DFT results

Calculations on Ga5As4Sb (R3m) (in the In5As4Sb lattice) with vdW-DF3-opt2 yield a theoretical E_gap of 0.00 eV.

With AM05, we obtain for wolframite-type magnesium molybdate (P2/c) a theoretical E_gap of 2.42 eV. When MgMoO4 (C2/m) is measured, the optical gap is 4.97 eV (the energy at which the edge's Urbach tails converge, from 100 to 500 K, by optical absorption, on a single crystal).

With DFT-HSE06, we obtain for LaCrPoO6 (P-31c) a theoretical E_gap of 2.06 eV.

With r2SCAN+rVV10, we obtain for Ba5AuP2O (Cmc21) a theoretical E_gap of 0.00 eV.

Calculations on Pt5PdCu6(001) (P2/m) (13.0 Å slab) with HSE12s yield a theoretical E_gap of 0.00 eV.

With SG4, we obtain for Zr2AgAl (Cmmm) a theoretical E_gap of 0.00 eV.

Calculations on MnPtCl6 (R-3) with r2SCAN+rVV10 yield a theoretical E_gap of 1.61 eV.

Calculations on KBiTeS (P21/m) with DFT-HSE06 yield a theoretical E_gap of 1.72 eV.

With WC, we obtain for LaBi2O4Br (P4/mmm) (uniaxial strain ε = -0.8% along [100]) a theoretical E_gap of 0.91 eV.

Calculations on C15H16N2O4 (P-1) with DFT-HSE06 yield a theoretical E_gap of 3.60 eV.

With DFT-r2SCAN, we obtain for La2PdAs(001) (Cmcm) (4.4 Å slab) a theoretical E_gap of 0.00 eV.

Calculations on AlInGa2S4Se2 (P1) with DFT (LDA) yield a theoretical E_gap of 0.51 eV.